Formula & Space group & System & Method & Remark & Result & measured \\
\hline
Al6P2As3Sb & Cm & (010) surface, 6.1 Å film & r²SCAN & - & calculated smallest direct gap 1.491 eV & - \\
BiSbSe2Te & - & sheet, two layers, turned 180°, Se over Te & PBEsol+D3 & doubtful: it includes the strain energy of another functional's geometry & interlayer binding energy of the bilayer 0.418 J m-2 & - \\
Si2ON2 & Pbcn & - & r²SCAN & - & density ρ 2.80 g/cm³; energy above the lowest-energy combination of other phases -23 meV atom⁻¹; cohesive energy per atom 6.18 eV per atom & Si2ON2 (Cmc21): density = 2.8 g/cm³ (theoretical (fully dense) density) \\
KLiS2O7 & C2 & - & r²SCAN & - & density ρ 2.30 g/cm³; energy above the lowest-energy combination of other phases 30 meV atom⁻¹; cohesive energy per atom 4.31 eV per atom & - \\
LiAgV2Cl6 & R3 & - & r2SCAN+U & - & energy above the lowest-energy combination of other phases 22 meV atom⁻¹ & - \\
half-Heusler ScNiSb & - & - & PET-OMat-S (machine-learned potential) & - & orientation-averaged phonon thermal conductivity at 300 K 12.51 W m⁻¹ K⁻¹; mean phonon thermal conductivity κph at 300 K, excluding phonon-isotope scattering 12.89 W m⁻¹ K⁻¹ & thermal conductivity = 8.1 W/(m K) (295 K, measured total) \\
Rb2AgCl3 & Pnma & - & r2SCAN+rVV10 & - & calculated min. direct gap 3.49 eV & - \\
BN & Fmm2 & two-dimensional (2D) nanosheet, 3 ML & rev-vdW-DF2 & - & cleaving energy 0.37 J m-2 & - \\
LiCdP & Pnma & - & HSE & - & calculated band gap 1.08 eV & LiCdP (half-Heusler, F-43m): band gap = 1.3 eV \\
Cs3Li3As2 & P-3m1 & - & r²SCAN & - & net magnetic moment μ 0.00 μB per atom & - \\
3R-CuAlO2 & - & - & PET-OMat-S (machine-learned potential) & - & orientation-averaged phonon thermal conductivity at 300 K 47.20 W m⁻¹ K⁻¹; 300 K lattice thermal conductivity (LTC) transverse to the c axis 41.35 W m⁻¹ K⁻¹; c-axis lattice thermal conductivity at 300 K 58.89 W m⁻¹ K⁻¹; mean phonon thermal conductivity κph at 300 K, excluding phonon-isotope scattering 47.77 W m⁻¹ K⁻¹ & thermal conductivity = 3.5 W/(m K) (delafossite, 298 K, bulk material) \\
NaTmPb2 & P4/mmm & - & PBEsol, quasi-harmonic to first order & - & average linear thermal expansion coefficient at 300 K (PBEsol) 24.5 ppm/°C; mode-averaged Grüneisen parameter at 300 K calculated with the PBEsol functional 1.70 & - \\
In4TeSeS2 & Cm & two-dimensional (2D) nanosheet, 2 ML & PET-OMAD-S+D3(BJ) (machine-learned potential) & - & cleaving energy 0.47 J m-2 & - \\
MoRuRhAl & P4mm & - & GGA-PBEsol & - & Debye temperature derived from elastic moduli 497.6 K & - \\
LaY2AlO6 & Cmc21 & - & r²SCAN & - & average volume per atom 13.8 Å^3/atom & - \\
α-LiAlO2 & R-3m & - & GGA-PBE & - & lowest Γ-point phonon frequency excluding acoustic modes (imaginary reported as negative) 242.9 cm-1 & - \\